Computed values

Q: What does r2SCAN+rVV10 give for tetragonal MgGeSb2 (I-42d, No. 122)?
A: The mean Bader charge (Mg) is 1.53 e, the mean Bader charge (Ge) is 0.03 e and the mean Bader charge (Sb) is -0.78 e.

Task: estimate the r2SCAN+rVV10 result for Cs2HgSe2 (Pbam).
Answer: lattice constant a 8.221 Å, lattice constant b 10.265 Å and lattice constant c 4.734 Å
In experiments on it, a = 8.185, b = 10.33, c = 4.711 Å (single crystal, 100 K, single-crystal X-ray diffraction, on the paper's own axes).

Q: What does r2SCAN meta-GGA give for CrMnPd4Ga2 (P4/mmm)?
A: The reflectance (450 nm) is 50 %, the reflectance (550 nm) is 57 %, the reflectance (633 nm) is 56 % and the reflectance (650 nm) is 55 %.

Q: What does r2SCAN+rVV10 shifted to the HSE06 gap give for C10H8CdN6S2 (Cmce)?
A: The refractive index at long wavelengths is 1.83, the electronic permittivity is 3.35, the refractive index at 589 nm is 1.88, the birefringence at long wavelengths is 0.329, the birefringence at 589 nm is 0.366 and the Abbe number is 23.

Q: What does r2SCAN meta-GGA give for the (100) surface plane of tetragonal MgCdS2 (magnesium cadmium sulfide) (P-4m2, No. 115) (t_film = 10.2 Å)?
A: The surface energy is 0.57 J/m².

Task: estimate the r2SCAN with HSE06 band edges result for a nitrogen-on-oxygen substitution in triclinic barium disulfate (BaS2O7) (P-1, No. 2) (on the 2i (0.17, 0.52, 0.83) site).
Answer: zero phonon line (electron capture at charge 0) 4.51 eV, relaxation energy (electron capture at charge 0) 1.59 eV, mean phonon energy (electron capture at charge 0) 85 meV, classical barrier to nonradiative capture (electron capture at charge 0) 1.34 eV, emission peak if radiative (electron capture at charge 0) 2.92 eV and emission width at 300 K (electron capture at charge 0) 0.90 eV

Task: estimate the DFT (PBEsol) result for trigonal AuNiSb2 (gold nickel antimonide) (P-3m1, No. 164).
Answer: elastic Debye temperature 213.4 K

Q: What does r2SCAN+U give for MgFe2Cr3O8 (Cm)?
A: The gap slope with pressure is -10.4 meV/GPa, the computed gap slope with log volume is 1.94 eV, the computed least direct gap slope with log volume is 1.69 eV, the log moment slope with log volume is 0.17 and the hydrostatic bulk modulus is 186 GPa.

Task: estimate the r2SCAN+rVV10 result for monoclinic In2VAsSe6 (P2/c, No. 13) (remark: the magnetic order is undecided).
Answer: largest atomic moment 2.36 μB, magnetisation 0.13 T and size of the spin polarisation at Fermi level 48 %

Task: estimate the r2SCAN+SOC result for rhombohedral Cd5Te4S (R3m, No. 160) (remark: The undoped crystal's own electrons and holes change the coefficient by 10 μV/K or more up to 10¹⁸ per cm³ at 600 K and up to 10¹⁹ at 900 K, and the second set's often at heavier doping and lower temperature too. Those values hang on the gap, and on giving electrons and holes the same relaxation time. r2SCAN usually makes a gap too narrow. HSE06 gives these bands a gap of 0.84 eV).
Answer: undoped Seebeck coefficient (300 K) -381 μV/K, undoped Seebeck coefficient (600 K) -238 μV/K and undoped Seebeck coefficient (900 K) -181 μV/K

Q: What does r2SCAN+rVV10 give for CsK2Sn2Cl7 (Imm2)?
A: The energy above hull is 50 meV/atom, the cohesive energy is 3.31 eV/atom, the density is 2.95 g/cm³ and the formation energy with spin-orbit coupling is -1.742 eV/atom.

Q: What does r2SCAN meta-GGA give for tetragonal intermetallic Ru2ZrGa (P4/mmm, No. 123)?
A: The interband ε2 (0.5 eV) is 33, the interband ε2 (0.75 eV) is 18, the interband ε2 (1 eV) is 7.7, the interband ε2 (1.25 eV) is 9.7, the interband ε2 (1.5 eV) is 12 and the interband ε2 (2 eV) is 20.

Task: estimate the r2SCAN+U result for triclinic Ba2CaV2Si4O14 (P1, No. 1).
Answer: Curie Weiss temperature -76 K

Q: What does r2SCAN meta-GGA give for the (10-10) surface plane of trigonal CaMg5As4 (calcium magnesium arsenide) (P-3m1, No. 164) (terminated by a half-occupied layer of CaMg over Mg2As2)?
A: The surface energy is 0.91 J/m².

Q: What does DFT (PBEsol) give for Pd5Se4 (P21/c)?
A: The plasma energy is 2.8 eV, the root mean square Fermi speed is 0.38 ×10⁶ m/s, the states of both spins at Fermi level is 0.38 per eV per atom, the electron phonon coupling lambda is 0.26, the transport electron phonon coupling is 0.26 and the phonon energy below which half of the transport coupling lies is 12 meV.

Task: estimate the r2SCAN meta-GGA result for tetragonal CdHg2ZnS4 (cadmium mercury zinc sulfide) (I-42m, No. 121).
Answer: lattice constant a 5.785 Å and lattice constant c 11.51 Å

Task: estimate the r2SCAN meta-GGA result for MnAmOTe2 (C2/m).
Answer: mean Bader charge (Mn) 1.08 e, mean Bader charge (Am) 1.71 e, mean Bader charge (O) -1.32 e and mean Bader charge (Te) -0.74 e

Task: estimate the r2SCAN meta-GGA result for cubic intermetallic W3Mo5 (Im-3m, No. 229).
Answer: interband ε2 (3 eV) 24 and interband ε2 (5 eV) 26

Q: What does HSE06 hybrid DFT give for scheelite-type BaMoO4 (I41/a)?
A: The computed band gap is 5.59 eV.
When it is measured, the optical gap is 4.43 eV (at an unstated temperature, by optical absorption, on a single crystal).

Q: What does r2SCAN meta-GGA give for Ti2FeIr2PdTl2 (P-4m2) (on the lattice of Ti2FeIr2PdAl2)?
A: The elastic constant C44 is 138.1 GPa and the largest spin moment on one atom is 1.767 μB.

Q: What does a dielectric-dependent hybrid+SOC give for La0.5Y0.5ScO3/K0.5Ag0.5TaO3 on K0.5Ag0.5TaO3(001) (remark: this method failed a lab check: barrier for electrons)?
A: The electron barrier from the first layer into the second is -2.452 eV.

Q: What does r2SCAN meta-GGA give for orthorhombic intermetallic YZrIr2Ga4 (Amm2, No. 38)?
A: The states at the Fermi level per eV per atom of its element (Y 4d) is 0.67, the states at the Fermi level per eV per atom of its element (Zr 4d) is 1.03, the states at the Fermi level per eV per atom of its element (Ir 5d) is 0.53, the states at the Fermi level per eV per atom of its element (Ga 4s) is 0.031 and the states at the Fermi level per eV per atom of its element (Ga 4p) is 0.32.

Q: What does r2SCAN meta-GGA give for monoclinic intermetallic BaSr4Ca (C2/m, No. 12)?
A: The elastic constant (C46) is -4.4 GPa.

Task: estimate the r2SCAN meta-GGA result for tetragonal K2OsO2Cl4 (I4/mmm, No. 139) (remark: has imaginary modes).
Answer: most imaginary phonon frequency -37 cm-1 and highest phonon frequency 958 cm-1

Task: estimate the r2SCAN meta-GGA result for monoclinic intermetallic La4CuAl (P21/m, No. 11).
Answer: colour CIELAB (L*) 85, colour CIELAB (a*) -2, colour CIELAB (b*) 5 and colour CIELAB (C*) 6

Task: estimate the r2SCAN meta-GGA result for tetragonal intermetallic Sc3CuZn2 (P4/mmm, No. 123).
Answer: colour CIELAB (L*) 73, colour CIELAB (a*) 1, colour CIELAB (b*) 2 and colour CIELAB (C*) 2

Q: What does r2SCAN meta-GGA give for orthorhombic ZrCoSi (zirconium cobalt silicide) (Pnma, No. 62) (biaxially strained by -1.5% in the (100) plane)?
A: The computed band gap is 0.00 eV.

Q: What does r2SCAN+rVV10 give for Cs2CuCmCl6 (Fm-3m)?
A: The nearest neighbours (Cu–Cl) is 2.52 Å, the nearest neighbours (Cm–Cl) is 2.69 Å and the nearest neighbours (Cs–Cl) is 3.69 Å.

Q: What does WC give for rhombohedral CdZn5S6 (cadmium zinc sulfide) (R3, No. 146) (+1.5% [11-20] uniaxial strain)?
A: The computed band gap is 1.93 eV.

Task: estimate the r2SCAN meta-GGA result for orthorhombic intermetallic La2PtAu3 (Pmm2, No. 25).
Answer: electrons per atom (filled shells, La 5d) 2.1, band centre from the Fermi level (filled shells, La 5d) -2.93 eV, electrons per atom (filled shells, La 4f) 0.2, band centre from the Fermi level (filled shells, La 4f) -2.47 eV, electrons per atom (filled shells, Pt 5d) 9.1 and band centre from the Fermi level (filled shells, Pt 5d) -2.92 eV

Q: What does DFT (PBEsol) give for Hf2V2CN3 (Pmm2)?
A: The lowest optical phonon at the zone centre (negative if imaginary) is -85.92 cm⁻¹.

Q: What does r2SCAN meta-GGA give for monoclinic Ta4V2Ge3C3 (C2/c, No. 15)?
A: The volume is 13.4 Å³ per atom.